{"formula": "AlCsS4Tl4", "sg": "I-4, #82", "xc": "r2SCAN+rVV10", "theoretical density [g cm⁻³]": 6.19, "energy above the convex hull of competing phases [meV/atom]": 64, "energy of cohesion [eV per atom]": 3.44}
{"formula": "Cu2Na4S3", "sg": "Cm, #8", "xc": "DFT (r2SCAN)", "theoretical density [g cm⁻³]": 2.52, "energy above the convex hull of competing phases [meV/atom]": 38, "energy of cohesion [eV per atom]": 3.25}
{"formula": "H2MgO4", "sg": "P-1, #2", "xc": "DFT (r2SCAN)", "theoretical density [g cm⁻³]": 2.53, "energy above the convex hull of competing phases [meV/atom]": 300, "energy of cohesion [eV per atom]": 3.58}
{"formula": "AgBiNa2", "sg": "Cmcm, #63", "xc": "DFT (r2SCAN)", "theoretical density [g cm⁻³]": 5.50, "energy above the convex hull of competing phases [meV/atom]": -13}
{"formula": "tetragonal O3W", "sg": "P4/nmm, #129", "xc": "DFT (r2SCAN)", "theoretical density [g cm⁻³]": 6.90, "energy above the convex hull of competing phases [meV/atom]": 10, "energy of cohesion [eV per atom]": 6.43, "expt.": "O3W (P21/c): density = 7.16 g/cm³ (specific gravity), cohesive energy = 2439.8 kJ/mol (standard enthalpy of atomisation at 298 K)"}
{"formula": "HgS2Ta", "sg": "P63/mmc, #194", "xc": "DFT-PBEsol", "theoretical density [g cm⁻³]": 8.96, "DOS at EF [per eV per atom]": 0.48}
{"formula": "ThCr2Si2-type Co2RbSe2", "xc": "DFT (r2SCAN)", "theoretical density [g cm⁻³]": 5.46, "energy above the convex hull of competing phases [meV/atom]": 55, "energy of cohesion [eV per atom]": 3.65}
{"formula": "BPd2", "sg": "P-3m1, #164", "xc": "DFT-PBEsol", "theoretical density [g cm⁻³]": 9.92, "DOS at EF [per eV per atom]": 0.32, "expt.": "BPd2 (anti-CaCl2 type, Pnnm): density = 9.93 g/cm³ (calculated from lattice constants, X-ray)"}
{"formula": "O7Sm3Ta", "sg": "Amm2, #38", "xc": "DFT-PBEsol", "theoretical density [g cm⁻³]": 8.16}
{"formula": "B1 SbSc", "xc": "DFT-PBEsol", "theoretical density [g cm⁻³]": 5.663, "mean nearest-neighbor separation [Å]": 2.902, "lattice parameter a [Å]": 5.804, "average of the 6 shortest interatomic distances from the Sb site [Å]": 2.902, "expt.": "a = 5.852 Å (diffraction)"}
{"formula": "B2CNdPt2", "sg": "I4/mmm, #139", "xc": "r2SCAN+rVV10", "theoretical density [g cm⁻³]": 11.98, "energy above the convex hull of competing phases [meV/atom]": 7, "DOS at EF [per eV per atom]": 0.35}
{"formula": "LaNaO2", "sg": "R-3m, #166", "xc": "DFT (r2SCAN)", "theoretical density [g cm⁻³]": 5.00, "energy above the convex hull of competing phases [meV/atom]": 49, "energy of cohesion [eV per atom]": 5.51}
{"formula": "TiFe4Si3", "sg": "P4/mmm", "xc": "DFT (r2SCAN)", "theoretical density [g cm⁻³]": 6.90, "energy above the convex hull of competing phases [meV/atom]": -11, "energy of cohesion [eV per atom]": 5.08}
{"formula": "rock-salt CoO", "xc": "r2SCAN+U", "theoretical density [g cm⁻³]": 6.43, "expt.": "density = 6.47 g/cm³ (slightly cobalt-deficient Co1-xO)"}
{"formula": "hawleyite (CdS)", "case": "+1.2% (001) biaxial strain", "xc": "DFT-PBEsol", "theoretical density [g cm⁻³]": 4.809, "mean nearest-neighbor separation [Å]": 2.531, "d_min(Cd–first shell) [Å]": 2.531, "longest Cd–neighbour distance in the first coordination sphere [Å]": 2.531, "relative change in the (001) interplanar spacing [%]": -1.808, "expt.": "unstrained CdS (cubic, F-43m): density = 4.82 g/cm³"}
{"formula": "CuNiO6Tm2", "sg": "R3, #146", "xc": "DFT (r2SCAN)", "theoretical density [g cm⁻³]": 8.82, "energy above the convex hull of competing phases [meV/atom]": 84, "DOS at EF [per eV per atom]": 0.21}
{"formula": "CrGeTi", "sg": "P-62m, #189", "case": "spin-paired calculation", "xc": "DFT (r2SCAN)", "theoretical density [g cm⁻³]": 6.75, "energy of cohesion [eV per atom]": 4.31, "DOS at EF [per eV per atom]": 1.30}
{"formula": "Sc3Ti2Pt3", "sg": "P63/mcm", "xc": "DFT (r2SCAN)", "theoretical density [g cm⁻³]": 9.27, "energy above the convex hull of competing phases [meV/atom]": 21, "energy of cohesion [eV per atom]": 5.85, "DOS at EF [per eV per atom]": 0.90}
{"formula": "defect chalcopyrite Al2HgTe4", "xc": "rev-vdW-DF2", "theoretical density [g cm⁻³]": 5.58, "energy above the convex hull of competing phases [meV/atom]": -32, "expt.": "density = 5.79 g/cm³ (chalcopyrite type, tetragonal)"}
{"formula": "Pt5Sn", "sg": "P63/mcm, #193", "xc": "DFT (r2SCAN)", "theoretical density [g cm⁻³]": 18.95, "energy of cohesion [eV per atom]": 5.49, "DOS at EF [per eV per atom]": 0.699}
{"formula": "K2O3Pb", "sg": "P63/mcm, #193", "xc": "DFT (r2SCAN)", "theoretical density [g cm⁻³]": 5.70, "energy above the convex hull of competing phases [meV/atom]": -60, "energy of cohesion [eV per atom]": 3.58}
{"formula": "Ba2Br5Rb", "sg": "I4/mcm, #140", "xc": "DFT-PBE", "theoretical density [g cm⁻³]": 4.10, "energy above the convex hull of competing phases [meV/atom]": 34, "energy of cohesion [eV per atom]": 3.54}
{"formula": "NdScTe3", "sg": "R3c, #161", "xc": "DFT (r2SCAN)", "theoretical density [g cm⁻³]": 5.50, "energy above the convex hull of competing phases [meV/atom]": 74}
{"formula": "SbSnTi2", "sg": "P-6m2, #187", "xc": "DFT (r2SCAN)", "theoretical density [g cm⁻³]": 6.28, "energy above the convex hull of competing phases [meV/atom]": 97, "energy of cohesion [eV per atom]": 4.16, "DOS at EF [per eV per atom]": 0.63}
{"formula": "NiAs-type AlAs", "xc": "DFT (r2SCAN)", "theoretical density [g cm⁻³]": 4.68, "energy above the convex hull of competing phases [meV/atom]": 318, "energy of cohesion [eV per atom]": 3.54, "DOS at EF [per eV per atom]": 0.14, "expt.": "AlAs (F-43m): cohesive energy = 178 kcal/mol; AlAs (zincblende, F-43m): density = 3.76 g/cm³ (calculated from lattice parameter)"}
{"formula": "Bi2PdRuTh2", "sg": "P-4m2, #115", "xc": "r2SCAN+rVV10", "theoretical density [g cm⁻³]": 11.53, "energy above the convex hull of competing phases [meV/atom]": 17, "energy of cohesion [eV per atom]": 5.58}
{"formula": "HLi", "sg": "P63/mmc, #194", "xc": "r2SCAN+rVV10", "theoretical density [g cm⁻³]": 0.71, "energy of cohesion [eV per atom]": 2.43, "expt.": "HLi (Fm-3m): cohesive energy = 112.1 kcal/mol; HLi (NaCl type, Fm-3m): density = 0.778 g/cm³"}
{"formula": "BrNU", "sg": "P4/nmm, #129", "xc": "r2SCAN+rVV10", "theoretical density [g cm⁻³]": 9.21, "energy above the convex hull of competing phases [meV/atom]": -108, "energy of cohesion [eV per atom]": 5.93}
{"formula": "BBeHO3", "sg": "Cc, #9", "xc": "DFT (r2SCAN)", "theoretical density [g cm⁻³]": 2.72, "energy above the convex hull of competing phases [meV/atom]": 6, "energy of cohesion [eV per atom]": 5.80}
{"formula": "CsPSe4Zn", "sg": "I222, #23", "xc": "r2SCAN+rVV10", "theoretical density [g cm⁻³]": 3.97, "energy above the convex hull of competing phases [meV/atom]": 49, "energy of cohesion [eV per atom]": 3.09}
{"formula": "LaNi", "sg": "Fm-3m, #225", "xc": "DFT (r2SCAN)", "theoretical density [g cm⁻³]": 6.78, "energy of cohesion [eV per atom]": 4.43, "DOS at EF [per eV per atom]": 0.55}
{"formula": "AcO4P", "sg": "Cmcm, #63", "xc": "DFT (r2SCAN)", "theoretical density [g cm⁻³]": 5.88, "energy above the convex hull of competing phases [meV/atom]": 34, "energy of cohesion [eV per atom]": 6.33}